| Compound | Symmetry | Case | Functional | Electronic specific-heat coefficient γ [mJ/(mol K²)] | experiment |
|---|---|---|---|---|---|
| LaCoIn$_{5}$ | P4/mmm | - | PBEsol+DMFT | 7.217 | - |
| V$_{5}$MnFe$_{4}$ | P4/mmm | +3% biaxial strain in the (001) plane | PBEsol+DMFT | 69.71 | - |
| CoRu3Ni4 | P4/mmm | - | PBEsol+DMFT | 61.640 | - |
| Ba$_{2}$CoZnN | P4/mmm | - | PBEsol+DMFT | 9.550 | - |
| orthorhombic perovskite CaVO$_{3}$ | - | - | PBEsol+DMFT | 8.950 | Sommerfeld coefficient = 9.25 mJ/(mol K²) (below 20 K, by heat-pulse calorimetry, on a polycrystal) |
| CrIr$_{5}$RhPd | P4/mmm | - | PBEsol+DMFT | 25.912 | - |
| TaNiAl2 | P4/mmm | (110) surface, 4.0 Å film | PBEsol+DMFT | 3.068 | - |
| CoCu | Pmma | at 20 GPa | PBEsol+DMFT | 30.98 | - |
| VZrCrRu | P4mm | - | PBEsol+DMFT | 14.040 | - |
| CaRuSi$_{2}$ | P4/mmm | - | PBEsol+DMFT | 8.100 | - |
| Cr3N2 | - | (0001) film, about 7 Å thick, with P for the outermost N | PBEsol+DMFT | 21.515 | - |
| VZnHgGa | Pmma | - | PBEsol+DMFT | 9.472 | - |
| Cu3Co | Pm-3m | - | PBEsol+DMFT | 11.348 | - |
| CaPdN | P4$_{2}$/mmc | - | PBEsol+DMFT | 3.369 | - |
| NbMo$_{3}$Se$_{7}$Te | P3m1 | - | PBEsol+DMFT | 8.09 | - |
| RuRh4Ni5 | P3m1 | +0.75% biaxial strain in the (0001) plane | PBEsol+DMFT | 71.34 | - |